Crystal	Space group	Functional	Remark	Result	measured
AgPb2InS4	P2/m	r²SCAN+rVV10	-	average volume per atom 22.6 Å3/atom	-
Bi3Ba	Pm-3m, cubic	r²SCAN+rVV10	-	calculated density 9.52 g/cm^3; formation energy with respect to competing phases 47 meV/atom; cohesive energy Ec 3.03 eV/atom; D(EF) 0.51 per eV per atom	-
benitoite-type TiBaSi3O9	-	DFT-r2SCAN	without LO-TO splitting	highest-frequency Γ mode without LO–TO splitting 1135 cm⁻¹	-
VReF6	P4/mmm	r²SCAN+U	-	calculated density 4.59 g/cm^3	-
KMn2Cl6	I-42m	r²SCAN+U+rVV10	-	calculated density 2.69 g/cm^3; formation energy with respect to competing phases 68 meV/atom; D(EF) 0.16 per eV per atom	-
In2AsN	P-4m2, tetragonal	DFT-PBEsol	doubtful	DOS within ~0.4 eV of EF 0.163 states/eV per atom	-
Sr	Fm-3m	DFT-PBEsol	-	average volume per atom 51.9 Å3/atom	volume 56.32 Å³/atom (diffraction)
Al3BC3	P63/mmc, hexagonal	DFT-r2SCAN	-	calculated density 2.67 g/cm^3; formation energy with respect to competing phases 6 meV/atom; cohesive energy Ec 5.90 eV/atom	Al3BC3 (phase not stated): density 2.58 g/cm³ (ceramic)